DFT results

sodium yttrium sulfide (NaYS2) (R$\bar{3}$m, rhombohedral), at 0.5 GPa; PET-OMAD-S (machine-learned potential); absolute entropy at 298.15 K: 121.20 J/(mol K)
CsKTe (P4/nmm, tetragonal), element: Cs; PET-MAD, harmonic (on a structure that the potential relaxed and DFT didn't); edge ratio ν$_{high}$/ν$_{low}$ of the lowest-lying vibrational band gap predicted by an ML potential (1 for a gapless spectrum): 1; MLIP zero-point energy E$_{ZPE}$: 13.7 meV per atom; vibrational entropy at 298 K from a machine-learning potential: 162.6 J/(mol K); lattice specific heat C$_{v}$ at 298 K (harmonic phonons, ML potential): 73.8 J/(mol K); centroid of the Cs partial VDOS from a machine-learned force field (MLFF): 46 cm⁻¹; MLIP-predicted per-axis RMS thermal displacement of Cs atoms at 298 K: 0.193 angstrom
ZB indium monophosphide (InP); PBEsol; direction-averaged CLTE at room temperature: 4.499 ppm/K; mode-averaged Grüneisen parameter at room temperature: 0.610; Cp (300 K): 45.32 J/(mol K); absolute entropy at 298.15 K: 64.52 J/(mol K); vs expt.: linear thermal expansion coefficient = 4.6 10⁻⁶/K (sphalerite, 300 K), Grüneisen parameter = 0.6 (high-temperature value, thermal expansion), heat capacity = 45.44 J/(mol K) (cubic), standard entropy = 59.8 J/(mol K) (298 K)
Cs$_{3}$RbF$_{4}$ (Pm$\bar{3}$m, cubic); PBEsol; mean clamped-ion dielectric constant: 2.351; direction-averaged CLTE at room temperature: 36.88 ppm/K; mode-averaged Grüneisen parameter at room temperature: 1.858; Cp (300 K): 206.08 J/(mol K); absolute entropy at 298.15 K: 364.64 J/(mol K); directionally averaged long-wavelength refractive index: 1.533
IrAsSe (P2$_{1}$3, cubic); PET-OMAD-S (machine-learned potential); frequency of the lowest Γ-point optical mode (negative values denote imaginary frequencies): 112.1 cm⁻¹; direction-averaged CLTE at room temperature: 6.677 ppm/K; mode-averaged Grüneisen parameter at room temperature: 1.427; Cp (300 K): 69.90 J/(mol K); absolute entropy at 298.15 K: 87.69 J/(mol K)
Na$_{3}$YLu$_{2}$S$_{6}$ (C2/m, monoclinic); PBEsol; mean clamped-ion dielectric constant: 5.470; direction-averaged CLTE at room temperature: 17.00 ppm/K; mode-averaged Grüneisen parameter at room temperature: 1.392; Cp (300 K): 284.8 J/(mol K); absolute entropy at 298.15 K: 376.1 J/(mol K); directionally averaged long-wavelength refractive index: 2.339
RbMo3Te3 (P6_3/m); PBEsol, harmonic; ω$_{upper}$/ω$_{lower}$ for the first phonon band gap (PBEsol, 1 if none): 1.06; phonon zero-point energy (ZPE) with the PBEsol functional: 26.9 meV per atom; harmonic lattice entropy at 298 K from PBEsol phonons: 269.5 J/(mol K)
ScIrH$_{3}$ (P$\bar{3}$m1, trigonal), element: H; PET-OMat, harmonic (on a structure that the potential relaxed and DFT didn't); edge ratio ν$_{high}$/ν$_{low}$ of the lowest-lying vibrational band gap predicted by an ML potential (1 for a gapless spectrum): 1.15; MLIP zero-point energy E$_{ZPE}$: 130.5 meV per atom; vibrational entropy at 298 K from a machine-learning potential: 77.5 J/(mol K); lattice specific heat C$_{v}$ at 298 K (harmonic phonons, ML potential): 70.0 J/(mol K); centroid of the H partial VDOS from a machine-learned force field (MLFF): 1053 cm⁻¹; MLIP-predicted per-axis RMS thermal displacement of H atoms at 298 K: 0.166 angstrom
Lu2H2TeSe (P3m1); r²SCAN, quasi-harmonic to first order, at constant pressure, with the electrons' part, if any; heat capacity at constant pressure at room temperature (r2SCAN): 109.8 J/(mol K)
Li$_{4}$ZnCd$_{3}$As$_{4}$ (P$\bar{4}$3m, cubic); PBEsol; direction-averaged CLTE at room temperature: 16.20 ppm/K; mode-averaged Grüneisen parameter at room temperature: 1.337; Cp (300 K): 283.3 J/(mol K); absolute entropy at 298.15 K: 400.3 J/(mol K)
hafnium dodecaboride (HfB12) (Fm$\bar{3}$m, cubic); PBEsol, harmonic; ω$_{upper}$/ω$_{lower}$ for the first phonon band gap (PBEsol, 1 if none): 1.7; phonon zero-point energy (ZPE) with the PBEsol functional: 118.3 meV per atom; harmonic lattice entropy at 298 K from PBEsol phonons: 130 J/(mol K); harmonic lattice specific heat at 298 K computed with the PBEsol functional: 165 J/(mol K)
KNaF2 (Fd-3m); PBEsol, harmonic; ω$_{upper}$/ω$_{lower}$ for the first phonon band gap (PBEsol, 1 if none): 1; phonon zero-point energy (ZPE) with the PBEsol functional: 33.9 meV per atom; harmonic lattice entropy at 298 K from PBEsol phonons: 122.4 J/(mol K); harmonic lattice specific heat at 298 K computed with the PBEsol functional: 93.2 J/(mol K)
BaCdTi$_{2}$O$_{6}$ (R3, rhombohedral); PBEsol, harmonic, at constant volume; harmonic lattice specific heat at 298 K computed with the PBEsol functional: 201 J/(mol K)
D022-TiGa$_{3}$ (I4/mmm, tetragonal); r²SCAN with the coupling to phonons; Sommerfeld constant γ from r2SCAN: 3.75 mJ/(mol K²); vs expt.: Sommerfeld coefficient = 3.6 mJ/(mol K²) (tetragonal)
Li$_{2}$TbO$_{2}$ (I4/mmm, tetragonal); PBEsol, harmonic, at constant volume; harmonic lattice specific heat at 298 K computed with the PBEsol functional: 94.0 J/(mol K)
alpha-hexaboron monoxide (B6O); r²SCAN, quasi-harmonic to first order, at constant pressure, with the electrons' part, if any; heat capacity at constant pressure at room temperature (r2SCAN): 72.1 J/(mol K); vs expt.: B0.857143O0.142857 (alloy, R-3m): heat capacity = 10.24 J/(mol K) (298.15 K, calorimetric data of Tsagareishvili et al.)
theta-Al$_{2}$Cu (I4/mcm, tetragonal); PBEsol; absolute entropy at 298.15 K: 84.42 J/(mol K)
HfTi$_{2}$N$_{3}$ (I4/mmm, tetragonal); PET-OMAD-S (machine-learned potential); frequency of the lowest Γ-point optical mode (negative values denote imaginary frequencies): 154.4 cm⁻¹; direction-averaged CLTE at room temperature: 6.698 ppm/K; mode-averaged Grüneisen parameter at room temperature: 1.604; Cp (300 K): 114.90 J/(mol K); absolute entropy at 298.15 K: 109.62 J/(mol K)
cubic boron monoarsenide (BAs); PET-OMAD-S (machine-learned potential); direction-averaged CLTE at room temperature: 3.966 ppm/K; mode-averaged Grüneisen parameter at room temperature: 0.754; Cp (300 K): 34.82 J/(mol K); absolute entropy at 298.15 K: 32.98 J/(mol K); vs expt.: linear thermal expansion coefficient = 3.6 10⁻⁶/K (zinc blende, 300 K, single-crystal XRD plus neutron powder diffraction), Grüneisen parameter = 0.82 (cubic), heat capacity = 32.382 J/(mol K) (298.15 K), standard entropy = 31.5 J/(mol K) (298 K)
AlSb (F-43m); PET-OMAD-S (machine-learned potential); direction-averaged CLTE at room temperature: 2.523 ppm/K; mode-averaged Grüneisen parameter at room temperature: 0.291; Cp (300 K): 45.50 J/(mol K); absolute entropy at 298.15 K: 65.14 J/(mol K); vs expt.: linear thermal expansion coefficient = 4.2 10⁻⁶/K (300 K), Grüneisen parameter = 0.6 (high-temperature value, thermal expansion), heat capacity = 48.4 J/(mol K) (zincblende), standard entropy = 63 J/(mol K) (zincblende, 298 K)
titanium (Ti) (P6/mmm, hexagonal); PET-OMAD-S (machine-learned potential); frequency of the lowest Γ-point optical mode (negative values denote imaginary frequencies): 112.4 cm⁻¹; direction-averaged CLTE at room temperature: 14.02 ppm/K; CTE perpendicular to c at room temperature: 7.241 ppm/K; linear thermal expansion coefficient parallel to the c axis at room temperature: 27.58 ppm/K; mode-averaged Grüneisen parameter at room temperature: 1.819; Cp (300 K): 23.82 J/(mol K); vs expt.: linear thermal expansion coefficient = 8.36 10⁻⁶/K (polycrystal, 300 K, X-ray diffraction), linear thermal expansion coefficient = 8.44 10⁻⁶/K (polycrystal, in the basal plane, 300 K, X-ray diffraction), linear thermal expansion coefficient = 8.25 10⁻⁶/K (polycrystal, along c, 300 K, X-ray diffraction); Ti (P63/mmc): Grüneisen parameter = 1.09; Ti (hcp, P63/mmc): heat capacity = 26 J/(mol K)
trimagnesium diantimonide (Mg3Sb2) (P$\bar{3}$m1, trigonal), temperature: 600; self-consistent phonons (a learned potential corrected by r²SCAN, on DFT's structure as the potential relaxed it when warm); SCPH phonon entropy S$_{ph}$(600 K) from an ML potential with an r²SCAN correction: 267.0 J/(mol K); lowest temperature of dynamical stability from SCPH with an r2SCAN-corrected MLIP: 0.0 K
MgCd$_{3}$Te$_{4}$ (P$\bar{4}$3m, cubic); PET-OMAD-S (machine-learned potential); direction-averaged CLTE at room temperature: 5.626 ppm/K; mode-averaged Grüneisen parameter at room temperature: 0.552; Cp (300 K): 193.68 J/(mol K); absolute entropy at 298.15 K: 365.12 J/(mol K)
WCo$_{5}$P$_{3}$ (Amm2, orthorhombic); a learned potential, harmonic, at constant volume, on a structure that the potential relaxed and DFT didn't; lattice specific heat C$_{v}$ at 298 K (harmonic phonons, ML potential): 196.2 J/(mol K)
rock-salt rubidium iodide (RbI) (Fm$\bar{3}$m, cubic); PBE; direction-averaged CLTE at room temperature: 46.29 ppm/K; mode-averaged Grüneisen parameter at room temperature: 1.666; Cp (300 K): 53.04 J/(mol K); absolute entropy at 298.15 K: 121.82 J/(mol K); vs expt.: linear thermal expansion coefficient = 39.2 10⁻⁶/K (283 K), Grüneisen parameter = 1.51 (NaCl structure, 298 K, thermodynamic), heat capacity = 12.5 cal/(mol K) (298 K), standard entropy = 118 J/(mol K) (298.15 K, evaluated compilation)
InAl$_{2}$P$_{2}$As (I$\bar{4}$m2, tetragonal); PET-OMAD-S (machine-learned potential); frequency of the lowest Γ-point optical mode (negative values denote imaginary frequencies): 73.49 cm⁻¹; direction-averaged CLTE at room temperature: 3.600 ppm/K; mode-averaged Grüneisen parameter at room temperature: 0.484; Cp (300 K): 131.58 J/(mol K); absolute entropy at 298.15 K: 165.78 J/(mol K)
lithium metaborate (LiBO2) (Pna2$_{1}$, orthorhombic); PET-OMAD, quasi-harmonic to first order, at constant pressure (on a structure that the potential relaxed and DFT didn't); constant-pressure heat capacity at room temperature from a machine-learning potential: 56.0 J/(mol K); vs expt.: LiBO2 (P21/c): heat capacity = 14.3 cal/(mol K) (298 K)
fcc copper (Cu), at 4.5 GPa; PBEsol; direction-averaged CLTE at room temperature: 12.26 ppm/K; mode-averaged Grüneisen parameter at room temperature: 1.954; Cp (300 K): 23.99 J/(mol K); absolute entropy at 298.15 K: 30.24 J/(mol K); vs expt.: Cu (Fm-3m) at ambient pressure: linear thermal expansion coefficient = 16.7 10⁻⁶/K (293 K, selected literature value), heat capacity = 24.5 J/(mol K) (solid); Cu (fcc, Fm-3m) at ambient pressure: Grüneisen parameter = 1.96, standard entropy = 33.1 J/(mol K) (298 K)
Li$_{2}$PdGa (F$\bar{4}$3m, cubic); PBEsol; frequency of the lowest Γ-point optical mode (negative values denote imaginary frequencies): 158.9 cm⁻¹; direction-averaged CLTE at room temperature: 18.32 ppm/K; mode-averaged Grüneisen parameter at room temperature: 1.557; Cp (300 K): 90.72 J/(mol K); absolute entropy at 298.15 K: 112.16 J/(mol K)
ScCuS2 (P3m1); PET-OMAD-S (machine-learned potential); absolute entropy at 298.15 K: 113.88 J/(mol K)
La$_{2}$Rh$_{3}$Si$_{5}$ (Ibam, orthorhombic); r²SCAN, quasi-harmonic to first order, at constant pressure, with the electrons' part, if any; heat capacity at constant pressure at room temperature (r2SCAN): 234 J/(mol K)
Rb$_{2}$CuRhCl$_{6}$ (Fm$\bar{3}$m, cubic); PBEsol, harmonic; ω$_{upper}$/ω$_{lower}$ for the first phonon band gap (PBEsol, 1 if none): 1.41; phonon zero-point energy (ZPE) with the PBEsol functional: 24.0 meV per atom; harmonic lattice entropy at 298 K from PBEsol phonons: 413 J/(mol K)